Simulation summary

compound & space group & system & theory & remark & result & lab value \\
\hline
chalcopyrite copper indium sulfide & I-42d & - & r2SCAN & - & Frohlich mass (hole) 0.88 m_0; electron effective mass in the Fröhlich model 0.084 m_0 & - \\
ZnCo₂O₄ (zinc cobaltite) & Fd-3m & - & B3LYP & - & a-axis lattice constant 8.137 Å & a = 8.06 Å (spinel) \\
InSc₂YN₄ & Cmmm & -0.5% (001) biaxial strain & PET-OMAD-S (machine-learned potential) & - & frequency of the lowest Γ-point optical mode (negative values denote imaginary frequencies) 131.4 1/cm & - \\
NbPt2 & Immm & - & r2SCAN & - & a-axis resistivity at 300 K 7.4 μΩ-cm; b-axis resistivity at 300 K 13 μΩ-cm; resistivity ρc at T = 300 K 32 μΩ-cm & - \\
AgBaSF & P4/nmm & potassium at the barium position (K_Ba) & DD-RSH-CAM & - & acceptor level (0/-) above Ev 0.07 eV; acceptor level (0/-) below Ec 3.28 eV & - \\
CaCO₃ (calcium carbonate) & Imm2 & - & r2SCAN+D3(BJ) & - & average volume per atom 11.7 Å³ per atom & CaCO3 (R-3c): volume = 12.29 Å³/atom (298 K, diffraction) \\
Cu₂SiSe₃ & Cc & - & DD-r2SCANH with spin-orbit coupling & - & calculated bandgap 1.32 eV & - \\
Zn₄AgY & P6/mmm & - & r2SCAN & - & absorption cross section per unit volume of a small sphere in water from 400 to 700 nm 24 μm²/μm³; absorption cross section per unit volume of a small sphere in water from 700 to 1350 nm 3.5 μm²/μm³ & - \\
HfZrO4 & Cmmm & La on Zr's site, in the growth that favours it most & r2SCAN with HSE06 band edges & - & formation energy (charge +1, Fermi level at VBM) 3.03 eV; formation energy (charge 0, Fermi level at VBM) 2.95 eV; formation energy (charge -1, Fermi level at VBM) 3.54 eV & - \\
β-cadmium orthotellurate & - & - & r2SCAN + spin-orbit coupling & The undoped crystal's own electrons and holes change the coefficient by 10 μV/K or more up to 10¹⁸ per cm³ at 900 K, and the second set's often at heavier doping and lower temperature too. Those values hang on the gap, and on giving electrons and holes the same relaxation time. r2SCAN usually makes a gap too narrow. HSE06 gives these bands a gap of 2.44 eV & undoped Seebeck coefficient at 900 K in the density-of-states scattering model -698 uV/K & - \\
TiSb3(PO4)6 & R3 & - & r2SCAN+U & - & calculated smallest direct band-gap energy Eg,dir 0.63 eV; calculated Eg (with SOC) 0.47 eV & - \\
InAl₃B₄O₁₂ & R32 & electrons as charge carriers & HSE06 + spin-orbit coupling & - & S (300 K, doping 1e+18 cm⁻³) -419 uV/K; S (300 K, doping 1e+19 cm⁻³) -228 uV/K; S (300 K, doping 1e+20 cm⁻³) -77 uV/K & - \\
SiC₂N₄(100) (Pn-3m) on AgCd₂GaS₄(100) (Pmn2₁) & - & - & r2SCAN+rVV10 & - & work of interfacial separation 1.23 J/m²; smallest cross-interface atomic separation 1.89 Å; interface dipole Δ 1.43 eV & - \\
Cs2U3ReO12 & R-3m & - & r2SCAN+U shifted to the HSE06 gap & - & long-wavelength refractive index 2.06; high-frequency dielectric constant 4.23; refractive index n (λ = 589 nm) 2.15; optical anisotropy Δn in the long-wavelength limit 0.034; birefringence Δn at 589 nm 0.027; lowest photon energy with direct absorption coefficient α_dir ≥ 1 μm⁻¹ 3.53 eV & - \\
Rb2Ce2US6 & C2/m & - & r2SCAN+rVV10 & - & net spin moment 0.00 μB/atom & - \\
CaIrB & C2/m & - & r2SCAN & - & formation energy per atom -0.31 eV atom⁻¹ & - \\
YMg9 & R-3m & - & r2SCAN & - & average volume per atom 23.8 Å³ per atom & - \\
MnSbO₄ & I4₁md & - & r2SCAN+U & - & average Bader volume per Mn atom 8.0 Å³; average Bader volume per Sb atom 8.9 Å³; average Bader volume per O atom 12.2 Å³ & - \\
Al₃Sr₃Si₂ & Cmcm & - & r2SCAN & - & average volume per atom 26.8 Å³ per atom & - \\
Ru₂YP₂ & I4/mmm & - & r2SCAN & - & bare intraband plasma frequency ħω_p 4.33 eV; unscreened plasma energy (minimum over polarisation directions) 3.71 eV; lowest plasmon energy 20.58 eV; total solar absorptance of an opaque surface 49 %; T_vis of a 10 nm film 31 %; spectral extent of optical hyperbolicity 0.00 eV & - \\
CsPbBr₃ (cesium lead bromide) & R-3c & - & mBEEF & - & average volume per atom 41.7 Å³ per atom & CsPbBr3 (Pnma): volume = 39.66 Å³/atom (293 K, diffraction) \\
TiCu₂Se₃ & C2/m & titanium self-interstitial (Tiᵢ) & r2SCAN with HSE06 band edges & further charges may be stable & no. of unpaired electrons for defect charge +3 1 & - \\
rutile-type iridium oxide & - & - & r2SCAN & - & average Bader volume per Ir atom 12.1 Å³; average Bader volume per O atom 9.9 Å³ & - \\
CuBr(110) (F-43m)/Si₃Ge(112) (P-4m2) [diamond structure (110)] stack & - & - & r2SCAN+rVV10 with dielectric-dependent hybrid r2SCAN band edges & not checked against measurements & VBO (CuBr relative to Si₃Ge) -1.10 eV; CBO (CuBr relative to Si₃Ge) 0.77 eV & - \\